crystal, symmetry, case, theory, theoretical bandgap energy [eV], measured
trigonal MoTaCSe2, "P3m1, #156", -, HISS, 0.0, -
monoclinic CrSrN2, "P2_1/c, #14", -, HSE06, 1.2, -
monoclinic strontium orthoplumbate (Sr2PbO4), "P2_1/m, #11", at a pressure of 4 GPa, evGW0@r2SCAN, 3.5, "Sr2PbO4 (Pbam): optical gap 1.75 eV (roughly, at room temperature, by diffuse reflectance, on a powder)"
tetragonal CuAg2SiS4, "I-4, #82", -, HSE06, 0.0, -
monoclinic RuMn4Cr, "C2, #5", -, r²SCAN, 0.0, -
monoclinic AlGa7Ca4O16, "P2_1, #4", -, r²SCAN, 3.9, -
orthorhombic CuAg, "Cmmm, #65", -, PBEsol+SOC, 0.0, -
tetragonal hafnium silicate (HfSiO4), "I4_1/amd, #141", -, rev-vdW-DF2, 5.4, HfSiO4 (amorphous): band gap 6.0 eV
monoclinic Pt4SrP6, "C2/c, #15", -, TASK, 0.8, -
YbCo2Ga2, I4/mmm, "-3% biaxial strain in the (001) plane, other dimensions held", PBEsol, 0.0, -
monoclinic PuThK2Se4, "P2/m, #10", -, HSE06, 0.0, -
tetragonal CaRb2Cl4, "I4/mmm, #139", -, HSE06, 6.3, -
tetragonal Y2MgSiO6, "I4/m, #87", fixed MgLa2SiO6 cell, DSH, 6.4, -
Ba2RhPd3Sb4, P-4m2, -, r²SCAN, 0.0, -
Na2CdGeS4, Pmn21, -, HSE06, 2.9, -
cubic Mn2La2O7, "Fd-3m, #227", -, r2SCAN+U, 1.2, -